Simulation summary

Q: What does optB86b-vdW give for GeSe3 (P21/m)?
A: The magnetic moment is 0.00 μB/atom.

Q: What does r2SCAN+rVV10 give for Rb3Ca2US6 (C2/m)?
A: The magnetic moment is 0.08 μB/atom.

Q: What does r2SCAN+rVV10 give for Fr2VSeS2 (C2/m)?
A: The magnetic moment is 0.00 μB/atom.

Task: estimate the BLYP result for the (10-10) surface of CrIr2 (P-62m) (12.4 Å film).
Answer: magnetic moment 0.24 μB/atom

Task: estimate the r2SCAN meta-GGA result for NaClO4 (Pnma).
Answer: magnetic moment 0.00 μB/atom

Task: estimate the r2SCAN meta-GGA result for SrMn3Al9 (C2/m).
Answer: magnetic moment 0.00 μB/atom

Task: estimate the r2SCAN meta-GGA result for Zr3Co4Ga2 (C2/m).
Answer: magnetic moment 0.00 μB/atom

Q: What does r2SCAN meta-GGA give for CoPa2ZrS5 (Cmc21)?
A: The magnetic moment is 0.00 μB/atom.

Task: estimate the r2SCAN+U result for Ni2PdF6 (P-31m).
Answer: magnetic moment 0.22 μB/atom

Task: estimate the r2SCAN meta-GGA result for Pd2C (P-31m).
Answer: magnetic moment 0.00 μB/atom

Task: estimate the r2SCAN0 result for CaRh2O4 (Pnma).
Answer: magnetic moment 0.00 μB/atom

Task: estimate the HSE06 hybrid DFT result for 2H-CuCrO2 (+1.5% (0001) biaxial strain).
Answer: magnetic moment 0.75 μB/atom

Task: estimate the r2SCAN meta-GGA result for BaIn2Se4 (Pnma).
Answer: magnetic moment 0.00 μB/atom

Q: What does r2SCAN+U give for MgNi2F6 (P-31m)?
A: The magnetic moment is 0.00 μB/atom.

Q: What does r2SCAN meta-GGA give for BaAgF4 (Cmcm)?
A: The magnetic moment is 0.00 μB/atom.

Task: estimate the r2SCAN meta-GGA result for Mg2(CH2O2N)(BO3) (Ama2).
Answer: magnetic moment 0.00 μB/atom

Task: estimate the r2SCAN meta-GGA result for Sc3Ti (P63/mmc).
Answer: magnetic moment 0.00 μB/atom

Task: estimate the r2SCAN meta-GGA result for Sc6MgIn (P4/mmm).
Answer: magnetic moment 0.46 μB/atom

Q: What does r2SCAN+U give for Cu6CrO8Br (Fm-3m) (remark: the magnetic order is undecided)?
A: The magnetic moment is 0.19 μB/atom.

Q: What does r2SCAN meta-GGA give for Lu2Co2Pb (Cmmm)?
A: The magnetic moment is 0.00 μB/atom.

Q: What does r2SCAN meta-GGA give for Ca6InO8 (Fm-3m)?
A: The magnetic moment is 0.07 μB/atom.

Q: What does r2SCAN+U give for K2LiCoF6 (Immm)?
A: The magnetic moment is 0.00 μB/atom.

Task: estimate the PBE+D3 result for EuMg2Sb2 (P-3m1).
Answer: magnetic moment 1.40 μB/atom
As measured, it has a saturation moment per atom of 1.4 μB (trigonal CaAl2Si2-type, single crystal, in a saturating field, 1.8 K, isothermal magnetization up to 5.5 T).

Task: estimate the r2SCAN meta-GGA result for Ni14CuGe (Amm2).
Answer: magnetic moment 0.54 μB/atom

Q: What does vdW-DF-cx give for CoSn (Pm-3m) (on the lattice of CoAl) (remark: doubtful)?
A: The magnetic moment is 0.00 μB/atom.

Q: What does r2SCAN meta-GGA give for YIn (Cmcm)?
A: The magnetic moment is 0.10 μB/atom.

Task: estimate the r2SCAN meta-GGA result for CuSnVS4 (Imma).
Answer: magnetic moment 0.00 μB/atom

Task: estimate the r2SCAN+U result for BaMn2F6 (P-31m).
Answer: magnetic moment 1.11 μB/atom

Task: estimate the r2SCAN meta-GGA result for Ti6Fe7Al16 (Fm-3m).
Answer: magnetic moment 0.12 μB/atom

Task: estimate the r2SCAN+rVV10 result for KMgBi (P4/nmm).
Answer: magnetic moment 0.00 μB/atom

Q: What does r2SCAN meta-GGA give for Mn3FeIr12 (P4/mmm)?
A: The magnetic moment is 0.05 μB/atom.

Q: What does r2SCAN meta-GGA give for Ru2CrAl (P4/mmm)?
A: The magnetic moment is 0.00 μB/atom.